## C₁₄H₁₂N₂Se₄ in P1̄, #2
HSE06+D3(BJ) results
theoretical band gap: 0.0 eV

## Rh2O3(II)-type Al₂O₃
HSE06 results
theoretical band gap: 7.5 eV
lab value: Al2O3 (corundum, R-3c): band gap = 9.1 eV (300 K, normal-incidence specular reflectance)

## Cu₄O₁₇W₅ in P1̄, #2
HSE06 results
theoretical band gap: 2.3 eV

## BaHSbZn in P3m1, #156
r2SCAN results
theoretical band gap: 1.3 eV

## Al₂Pt₃Sc in P4/mmm, #123, on the lattice of ScIr3Al2
HSE06 results
theoretical band gap: 0.0 eV

## Ca₂Na₃NbS₆ in C2/m, #12
HSE06 results
theoretical band gap: 1.9 eV

## CCl₁₂Sc₇ in R3, #146
r2SCAN results
theoretical band gap: 0.0 eV

## FO₄VZr in C2/m, #12
HSE06 results
theoretical band gap: 4.2 eV

## SSn in P3m1, #156
HSE06 results
theoretical band gap: 0.7 eV
lab value: SSn (orthorhombic, Pnma): band gap = 1.1 eV (approximate)

## PtO2 in P63mc, -1% biaxial strain in the (0001) plane
HSE06+D3(BJ) results
theoretical band gap: 3.2 eV
lab value: PtO2 (P-3m1): band gap = 1.8 eV (nanostructure, quoted from Jin et al.)

## O₆Pb₂ScTa in P4/mbm, #127, -3% uniaxial strain along [100], other dimensions held
sX-LDA results
theoretical band gap: 2.3 eV

## Na3AlF6 in Immm
HSE06 results
theoretical band gap: 8.3 eV

## C6H4HgN4S2 in C2/c
HSE06 results
theoretical band gap: 3.5 eV

## Cs2PuV3F12 in C2/m
HSE06 results
theoretical band gap: 0.0 eV

## KMnF3 in Pnma
HSE06 results
theoretical band gap: 5.2 eV

## CaLa₂O₆Zr in R3, #146
mBEEF results
theoretical band gap: 4.9 eV

## Cl₆Na₃Yb in R3, #146
HSE06 results
theoretical band gap: 3.7 eV

## As₂Pd₇Sb₂Sn in I4/mmm, #139
r2SCAN results
theoretical band gap: 0.0 eV

## Cl₃PbTl in Pnma, #62
HSE06 results
theoretical band gap: 3.7 eV

## Ca₃F₃S in R3̄, #148
HSE06 results
theoretical band gap: 1.9 eV

## Cd₂MgSe₃ in Cmc2₁, #36
DD-r2SCANH with spin-orbit coupling results
theoretical band gap: 2.7 eV

## Ga₂In₃P₂Sb₃ in C2, #5, +1.6% biaxial strain in the (010) plane, other dimensions held
GW (G0W0 from HSE06) results
theoretical band gap: 0.7 eV

## NaBeP in P63/mmc
HSE06 results
theoretical band gap: 2.2 eV

## Br₃H in P1̄, #2
HSE06 results
theoretical band gap: 2.7 eV